formula, symmetry, system, method, remark, result, lab value
non-crystalline La40O60, -, "La-site Ca, mean over sites", r2SCAN meta-GGA, the same calculation in HSE06 failed its lab check; a learned potential made the glass, acceptor ionization energy (-1/0) 0.14 eV, -
non-crystalline Si0.58Y0.37Al0.05O1.415N0.25, -, -, r²SCAN+rVV10, a learned potential made the glass, average Born effective charge of Al 2.69 e; average Born effective charge of N -2.26 e; average Born effective charge of O -1.95 e; average Born effective charge of Si 3.19 e; average Born effective charge of Y 3.66 e, -
monoclinic titanium tungsten molybdenum selenide Ti2WMoSe8, Cm, -, PBEsol+DMFT, -, maximum dynamically screened moment of a d shell in the paramagnetic state 0.301 μ_B; highest instantaneous on-site magnetic moment of the d electrons 1.792 μ_B; quasi-particle mass in units of the bare band mass 1.119, -
monoclinic vanadium ditelluride (40-1), C2/m, "outermost layer Te, subsurface Te, V, Te and V", r²SCAN+rVV10, -, work function Φ 5.29 eV, "VTe2 (P-3m1): work function 4.7 eV (film, 1 layer, (001) face, 300 K, synchrotron photoemission)"
tetragonal copper iron tin sulfide Cu6Fe2SnS8, P-4m2, -, r2SCAN meta-GGA, -, magnetic moment 0.00 μ_B/atom, -
monoclinic Mn4SiO7TeCl2, P2_1/m, -, r²SCAN+U+rVV10, -, Mn 3d PDOS per atom integrated over occupied states 5.2; centroid of the occupied Mn 3d PDOS (E_VBM = 0) -2.43 eV; Si 3p PDOS per atom integrated over occupied states 0.9; centroid of the occupied Si 3p PDOS (E_VBM = 0) -5.29 eV; O 2p PDOS per atom integrated over occupied states 5.2; centroid of the occupied O 2p PDOS (E_VBM = 0) -3.93 eV, -
monoclinic magnesium hafnium zirconium nitride MgHfZr2N4, P2/m, -, r2SCAN meta-GGA, -, K_0 236 GPa, -
Sr2Ag5Ga4, Fmmm, -, r2SCAN meta-GGA, -, formation energy per atom -0.26 eV/atom, -
trigonal calcium magnesium zinc fluoride CaMgZnF6, P-31c, conduction-band electrons, r²SCAN with spin–orbit coupling, -, maximum power factor per unit relaxation time (PF/τ) at 300 K 3.0 ×10¹⁰ W/(m K² s); maximum power factor per unit relaxation time (PF/τ) at 900 K 17 ×10¹⁰ W/(m K² s), -
beta-lithium orthotantalate, -, "O-site N, site 8f at 0.17 0.38 0.86, in the growth that favours it most", r²SCAN with HSE06 band edges, -, formation energy for E_F in the middle of the band gap 1.31 eV, -
rhombohedral PtAu2 intermetallic, R-3m, -, r2SCAN meta-GGA, -, formation energy per atom 0.02 eV/atom, -
FeOCl, Pmmn, on the r2SCAN+U+rVV10 structure, G₀W₀@r²SCAN, -, computed minimum direct energy gap 2.56 eV, -
hexagonal Cu3Sn intermetallic, P6_3/mmc, -, r2SCAN meta-GGA, -, average QTAIM atomic volume of Cu 12.6 Å^3; average QTAIM atomic volume of Sn 18.4 Å^3, -
CaIrO3-type magnesium metasilicate, -, -3% biaxial strain in the (001) plane, PET-OMAD-S (machine-learned potential), -, V/N 7.8 Å³/atom, unstrained MgSiO3 (Pbca): volume 10.43 Å³/atom (diffraction)
alpha-magnesium bismuthide, P-3m1, -, PBE0, -, computed minimum direct energy gap 0.79 eV, -
NiCl2(0001)/CaF2(111) interface, -, -, r²SCAN+rVV10 with HSE06 band edges, -, valence band discontinuity ΔE_v (positive if higher in NiCl2) 1.48 eV; conduction band discontinuity ΔE_c (positive if higher in NiCl2) -3.77 eV, -
tetragonal barium zinc fluoride Ba2ZnF6, I4/mmm, "F-site O, site 4c at 0 0.5 0, in the growth that favours it most", r²SCAN with HSE06 band edges, -, formation energy at the VBM for charge state 0 1.98 eV; formation energy at the VBM for charge state -1 4.49 eV, -
tetragonal BaZnGa3 intermetallic, I-4m2, -, r²SCAN+D4+SOC, -, DOS within ~0.2 eV of E_F 0.329 states/eV per atom, -
Ca2NiSn8, P4/mmm, -, r2SCAN meta-GGA, -, K_0 56 GPa, -
tetragonal Gd2VO8As, I-4m2, at 300 K, r2SCAN meta-GGA, -, 50% quantile of the κ_L-weighted phonon frequency distribution 62 cm-1; 90% quantile of the κ_L-weighted phonon frequency distribution 139 cm-1, -
Y2Nb2C3, C2/m, -, r²SCAN with the coupling to phonons, -, Sommerfeld constant from r2SCAN with any spin-orbit coupling correction included 9.08 mJ/(mol K²), -
VO2, P1, -, r²SCAN+U and HSE06, -, band center of the strongest IR absorption 321 cm-1; maximum IR mode intensity 308 km/mol; total infrared absorption intensity 5357 km/mol; highest polar longitudinal optical phonon frequency 859 cm-1, -
trigonal Zn3MgSe3Te (11-20), P3m1, 6.2 Å film, PET-OMAD-S (machine-learned potential), -, surface energy γ 0.35 J/m^2, -
trigonal AlFeTeO6, P-31c, -, r²SCAN+U, -, average Bader charge of Fe 2.03 e; average Bader charge of Al 2.59 e; average Bader charge of Te 3.46 e; average Bader charge of O -1.35 e, -